## Mg6IrZn (I4/mmm), Sn dopant on a Zn site, substitution level 1/9
DFT-PBEsol results
remark: doubtful
substitutional energy: 0.45 eV

## ZnGa2Se2 (R-3m)
DFT-PBEsol results
hole eff. mass (directional harmonic avg.): 0.169 m₀
Hill shear modulus: 10.34 GPa
modulus of elasticity (Hill average): 26.68 GPa
C11: 69.90 GPa
C12: 17.91 GPa

## Ru (0001)/single-layer α-In2Se3 (octahedral In down)
r2SCAN+rVV10 results
work of separation without relaxation: 2.069 J m-2
interlayer spacing at the contact: 2.22 Å
work function Φ of the contact: 5.170 eV
ΔE_vac on adding the sheet: -1.095 eV

## FePb2TaO6 (I4/m)
DFT (r2SCAN) results
remark: not the ground state
volume: 12.8 Å3/atom

## Y6PSe2S3 (C2/m)
DFT (r2SCAN) results
unscreened Drude plasma frequency ħω_p: 3.97 eV
lowest unscreened intraband plasma energy over electric-field directions: 3.68 eV
position of the lowest plasmon resonance: 2.49 eV
width Δ(ħω) of the transparency band above the plasmon: 0.00 eV
plasmonic FOM (−Re ε/Im ε) at 633 nm: 1.9
absorptance averaged over the solar spectrum in the opaque limit: 36 %

## Ba2Ag8Se7 (Pmn21)
DFT (r2SCAN) results
energy above the convex hull: 0.0 meV atom⁻¹
cohesive energy per atom: 3.31 eV atom⁻¹
D_calc: 6.68 g/cm3

## FePdAl2 (P4/mmm)
DFT (r2SCAN) results
heat of formation: -0.57 eV atom⁻¹

## Ti3Au (P4/mmm), +2% biaxial strain in the (001) plane
PET-OMAD-S (machine-learned potential) results
volume: 16.6 Å3/atom
observed: unstrained Ti3Au (Pm-3m): volume 17.83 Å³/atom (diffraction)